At the DFT-r2SCAN level, LaFeN2 in P4/mmm shows a formation energy of -0.91 eV per atom.

According to DFT-PBEsol, rock-salt strontium selenide has a mean electron effective mass of 0.37 electron masses.

As measured, TaS2 (Fmm2) has a volume of 35.06 Å³/atom (diffraction). At the optB86b-vdW level, TaS2 in R3m shows a volume of 19.1 Å³ per atom.

At the vdW-DF-cx level, a 2D slab of hexagonal molybdenum ditelluride (3L) shows a cleavage energy of 0.40 J/m².

According to r2SCAN+D4, TaNbO5 in Cm has a net magnetic moment of 0.00 μB per atom.

At the DFT-PBE level, HfIr3 in P6_3/mmc shows a density of 20.03 g/cm³, an energy above competing phases of 39 meV/atom, a cohesive energy of 7.84 eV/atom and a states at Fermi level of 0.78 per eV per atom.

According to DFT-HSE06, Ba2SrF6 in Immm has a calculated least direct gap of 8.75 eV, a density of 4.70 g/cm³ and an energy above competing phases of 11 meV/atom.

Experimentally, unstrained AlP (F-43m) has a thermal conductivity of 0.9 W/(cm K), or 90 W/(m K) (300 K). Experimentally, unstrained AlP (zincblende, F-43m) has a thermal conductivity of 90 W/(m K). According to DFT-PBEsol, zinc-blende aluminum phosphide (uniaxial strain ε = +1% along [001]) has a lowest optical phonon at the zone centre (negative if imaginary) of 431.6 cm⁻¹, a mean lattice thermal conductivity at 300 K of 84.77 W/(m K), a lattice thermal conductivity across the c axis at 300 K of 84.82 W/(m K), a lattice thermal conductivity along the c axis at 300 K of 84.66 W/(m K) and a mean lattice thermal conductivity at 300 K with a single isotope of each element of 84.77 W/(m K).

According to r2SCAN+U, Na2V3O7 in P-3 has a density of 3.18 g/cm³.

According to DFT-PBEsol, VMo2B6 in R-3m has a volume of 8.3 Å³ per atom.

At the r2SCAN+rVV10 level, RbIn5S8 in C2/m shows a bulk modulus of 48 GPa.

According to PBEsol+DMFT at 600 K, paramagnetic, SrMnHf2O6 in Pmc2_1 (double counting: following, kelvin: 600) has a gap of the paramagnet by DMFT of 5.0 eV, a paramagnet's largest lasting local moment along one axis by DMFT of 4.8 μB and a largest instantaneous local moment along one axis by DMFT of 4.86 μB.

At the DFT-r2SCAN level, Fe4Pd3H3 in R3 shows a density of 8.85 g/cm³, an energy above competing phases of 101 meV/atom, a cohesive energy of 3.77 eV/atom and a states at Fermi level of 0.51 per eV per atom.

According to derived from a calculation of effective masses (r2SCAN on HSE06+D3's structure, without spin-orbit coupling), Cd2SeBr2 in I-4m2 has a mean electron mass within the layers in r2SCAN of 0.22 mₑ.

At the r2SCAN+rVV10 level, PtGeS in Pca2_1 shows a hole mass in the heaviest direction of 0.73 mₑ, a holes' distance to the next band at their edge of 0.52 eV, an electrons' least distance to the next band, among the states near their edge of 0.34 eV, a holes' least distance to the next band, among the states near their edge of 0.00 eV, a distance from the electrons' edge to the other spin's of 0.00 eV and a distance from the holes' edge to the other spin's of 0.00 eV.

At the DFT-PBEsol level, ordered Ga0.5Al0.5P in P3m1 (uniaxial strain ε = -2% along [0001]) shows an elastic constant C33 of 185.7 GPa, an elastic constant C44 of 38.79 GPa, an energy relative to the unstrained cell of 4.258 meV/atom, a uniaxial stress, positive in tension of -3.344 GPa, a Poisson's ratio (Hill average) of 0.277 and a longitudinal speed of sound in a polycrystal of 6.831 km/s.

At the DFT-r2SCAN level, BiSbO2I2 in Cm shows a formation energy of -0.98 eV per atom.

At the r2SCAN+rVV10 level, Ba3SbI3 in Pm-3m shows a volume of 48.5 Å³ per atom.

According to DFT-PBE, SrNi12Si6 in R-3m has a density of 6.38 g/cm³, an energy above competing phases of 65 meV/atom, a cohesive energy of 5.00 eV/atom and a states at Fermi level of 0.57 per eV per atom.

According to DFT-PBE, CeTcSi2 in P-1 has a net magnetic moment of 0.08 μB per atom.

At the r2SCAN+U+rVV10 level, KLiMn2O4 in P2_1/m shows a formation energy of -2.04 eV per atom.

Experiment gives AgLuSe2 (P212121) a density of 7.64 g/cm³ (orthorhombic, AgErSe2 type, X-ray density). According to DFT-r2SCAN, AgLuSe2 in P212121 has a density of 7.65 g/cm³, an energy above competing phases of 6 meV/atom and a cohesive energy of 4.42 eV/atom.

According to DFT-r2SCAN, CuNiO2 in C2 has a density of 6.80 g/cm³, an energy above competing phases of 37 meV/atom and a cohesive energy of 4.48 eV/atom.

According to DFT-r2SCAN, BaRh2SnAs in I4mm has a density of 7.61 g/cm³, an energy above competing phases of -12 meV/atom, a cohesive energy of 4.62 eV/atom and a states at Fermi level of 0.43 per eV per atom.

According to PBEsol0, ScGaPAs in R3m has a calculated smallest direct gap of 2.561 eV.

According to DFT-HSE06, KHfO2F in P4/mmm has a net magnetic moment of 0.00 μB per atom.

According to Boltzmann equation in r2SCAN, dibarium trisilicate in P2_1/c has a share of the lattice thermal conductivity that is tunnelling between modes at 300 K by the Boltzmann equation in r2SCAN of 26 % and a mean width of the phonons, as a share of their frequency, in r2SCAN at 300 K of 3.0 %.

At the PBE+D3(BJ) level, 2H-tin disulfide in P-3m1 (biaxially strained by +1.5% in the (0001) plane, cell otherwise fixed) shows a hole mass (harmonic mean over directions) of 0.465 m_e, an energy relative to the unstrained cell of 4.384 meV/atom and a mean in-plane stress, positive in tension of 2.214 GPa.

When ZnSb2O6 (P42/mnm) is measured, the volume is 11.19 Å³/atom (diffraction). According to self-consistent phonons (a learned potential corrected by r2SCAN, on DFT's structure as the potential relaxed it when warm), ordoñezite (zinc antimonate) (temperature: 300) has a lowest static frequency in the superlattice at 300 K by SCPH in a potential corrected to r2SCAN of 62 cm⁻¹, a static frequency of the softest mode that doubles the cell at 300 K by SCPH in a potential corrected to r2SCAN of 62 cm⁻¹, a static frequency of the lowest optical mode at Γ at 300 K by SCPH in a potential corrected to r2SCAN of 105 cm⁻¹, an anharmonicity σ at 300 K by SCPH in a potential corrected to r2SCAN of 0.19, a volume at 300 K by SCPH in a potential corrected to r2SCAN of 11.41 Å³ per atom and a vibrational free energy at 300 K by SCPH in a potential corrected to r2SCAN of 49.1 meV per atom.

According to DFT-HSE06, CsV2F6 in Imma has a band gap by HSE06 of 0.07 eV.

According to DFT-r2SCAN, CsKCu4S4 in Cmmm has a density of 4.48 g/cm³, a cohesive energy of 3.58 eV/atom and a states at Fermi level of 0.59 per eV per atom.

At the VASP (PBEsol with hybrid band edges) level, 10^20 cm⁻³ Ga-doped germanium grown at a temperature of 600 °C shows a log10 of the holes per cm³ of 20.00.